Simulation summary

Within r2SCAN, PrIrIn5 in P4/mmm is found to have a shear modulus of 43.5 GPa, a Young's modulus of 110 GPa, a Poisson ratio of 0.27, a density of 9.06 g/cm³, a hydrostatic bulk modulus of 79.6 GPa and a universal anisotropy index of 0.06.
Ca5Cu2 in C2/c was studied in r2SCAN, where its shear modulus equals 11.1 GPa, its Young's modulus equals 29.2 GPa, its Poisson ratio equals 0.32, its density equals 2.49 g/cm³, its hydrostatic bulk modulus equals 26.4 GPa and its universal anisotropy index equals 1.0.
Within r2SCAN, Ca2ScPt7P3 in I-4m2 is found to have a shear modulus of 60 GPa and a Young's modulus of 160 GPa.
Within r2SCAN, Gd6Co2Ga in Immm is found to have a shear modulus of 24.3 GPa, a Young's modulus of 62.6 GPa, a Poisson ratio of 0.29, a density of 8.22 g/cm³, a hydrostatic bulk modulus of 49.6 GPa and a universal anisotropy index of 0.22.
Mg2RhIr in Fm-3m was studied in r2SCAN, where its shear modulus equals 71.7 GPa, its Young's modulus equals 184 GPa, its Poisson ratio equals 0.29, its density equals 9.67 g/cm³, its hydrostatic bulk modulus equals 143 GPa and its universal anisotropy index equals 0.46.
lanthanum(III) phosphate (LaPO4) in I41/amd was studied in r2SCAN, where its shear modulus equals 36.0 GPa, its Young's modulus equals 98.4 GPa, its Poisson ratio equals 0.37, its density equals 4.69 g/cm³, its hydrostatic bulk modulus equals 118 GPa and its universal anisotropy index equals 12. Experimentally, LaPO4 (P21/c) has a shear modulus of 58 GPa (polycrystal) and a Young's modulus of 133 GPa (polycrystal). Experimentally, LaPO4 (monazite, P21/c) has a Poisson's ratio of 0.28, a density of 5.08 g/cm³ (calculated from cell) and a bulk modulus of 99 GPa.
LaYCu2Ge2 in P-3m1 was studied in r2SCAN, where its shear modulus equals 56.7 GPa, its Young's modulus equals 141 GPa, its Poisson ratio equals 0.24, its density equals 6.75 g/cm³, its hydrostatic bulk modulus equals 87.7 GPa and its universal anisotropy index equals 0.39.
FeGa2S4 in I-42m was studied in r2SCAN, where its shear modulus equals 29.6 GPa, its Young's modulus equals 74.1 GPa, its Poisson ratio equals 0.25, its density equals 3.65 g/cm³, its hydrostatic bulk modulus equals 49.6 GPa and its universal anisotropy index equals 1.3.
Within r2SCAN, Ti2Cr3Si in P63/mmc is found to have a shear modulus of 74.9 GPa, a Young's modulus of 200 GPa, a Poisson ratio of 0.33, a density of 5.86 g/cm³, a hydrostatic bulk modulus of 199 GPa and a universal anisotropy index of 0.32.
Within r2SCAN+rVV10, LaSiBi in Cmcm is found to have a shear modulus of 17.7 GPa, a Young's modulus of 46.6 GPa, a Poisson ratio of 0.31, a density of 7.49 g/cm³, a hydrostatic bulk modulus of 40.9 GPa and a universal anisotropy index of 5.0.
Ni2PdF6 in P-31m was studied in r2SCAN+U, where its shear modulus equals 37.2 GPa, its Young's modulus equals 99.8 GPa, its Poisson ratio equals 0.34, its density equals 5.21 g/cm³, its hydrostatic bulk modulus equals 102 GPa and its universal anisotropy index equals 0.94.
Er3NiGaS7 in P63 was studied in r2SCAN, where its shear modulus equals 40.2 GPa, its Young's modulus equals 101 GPa, its Poisson ratio equals 0.26, its density equals 5.95 g/cm³, its hydrostatic bulk modulus equals 69.6 GPa and its universal anisotropy index equals 0.02.
LaZrZn17 in R3m was studied in r2SCAN, where its shear modulus equals 64.7 GPa, its Young's modulus equals 159 GPa, its Poisson ratio equals 0.23, its density equals 7.59 g/cm³, its hydrostatic bulk modulus equals 98.6 GPa and its universal anisotropy index equals 0.02.
Sc3Ti in P63/mmc was studied in r2SCAN, where its shear modulus equals 31.7 GPa, its Young's modulus equals 81.2 GPa, its Poisson ratio equals 0.28, its density equals 3.31 g/cm³, its hydrostatic bulk modulus equals 61.7 GPa and its universal anisotropy index equals 0.02.
K3Ba2PaS6 in C2/m was studied in r2SCAN+rVV10, where its shear modulus equals 19.6 GPa, its Young's modulus equals 49.3 GPa, its Poisson ratio equals 0.25, its density equals 3.75 g/cm³, its hydrostatic bulk modulus equals 32.5 GPa and its universal anisotropy index equals 0.36.
Within r2SCAN+rVV10, W4B4Se11S in P-3m1 is found to have a shear modulus of 31 GPa and a Young's modulus of 76 GPa.